compound  symmetry  case  method  remark  result  experimental value
cubic magnesium silicide  -  point defect Al_Mg, in the growth that favours it most  r²SCAN with HSE06 band edges  further charges may be stable  formation energy with Fermi level in mid gap 0.22 eV  -
bismuth niobate  Imm2  -  r²SCAN  -  electronic permittivity by r2SCAN 4.46  -
C₁₆H₁₀BrNO₂  P1̄  -  HSE06  -  calculated band gap 3.27 eV  -
Y2C3N6  C2/m  -  HSE06  -  calculated smallest direct gap 3.800 eV  -
gallium rhodium fluoride GaRhF₆  R3̄  -  r²SCAN  -  density 5.13 g/cm³; energy above competing phases 25 meV/atom; cohesive energy 4.03 eV/atom  -
copper selenite  P1̄  -  r²SCAN+rVV10  -  largest atomic moment 0.64 μB; magnetisation 0.00 T; lead of parallel spins over the best other order -23.5 meV per magnetic atom  CuSeO3 (Pnma): saturation moment per atom 0.16 μB (powder, SQUID magnetometry in 1 T); CuSeO3 (monoclinic, P21/c): ordered moment 0.46 μB (for Cu, 1.5 K, neutron diffraction)
tantalum iridium gallium arsenide Ta₂Ir₂GaAs  I4̄2d  -  HSE06  -  calculated least direct gap 1.43 eV; calculated band gap with spin-orbit coupling 1.39 eV; density 13.86 g/cm³; energy above competing phases -10 meV/atom  -
indium selenide In₁₁Se₁₆  P4̄m2  -  r²SCAN+rVV10  -  resistivity times mean free path along worst axis 80.0 ×10⁻¹⁶ Ω m²  -
MnTeO3  Pnma  -  r²SCAN+U  -  density 5.83 g/cm³; energy above competing phases 38 meV/atom  -
Ac2PH2I  P-3m1  -  r²SCAN  -  mean electron mass 0.47 m_e  -
AlCdAsSe  R3m  point defect V_As, in the growth that favours it most  r²SCAN+rVV10 with HSE06 band edges  further charges may be stable  formation energy with Fermi level in mid gap 3.00 eV  -
calcium cadmium oxide CaCd₅O₆  C2/m  -  r²SCAN  -  hole mass (at 8° from the normal to the ab plane) 1.1 m_e; hole mass (at 8° from a) 1.3 m_e; hole mass (along b) 2.0 m_e  -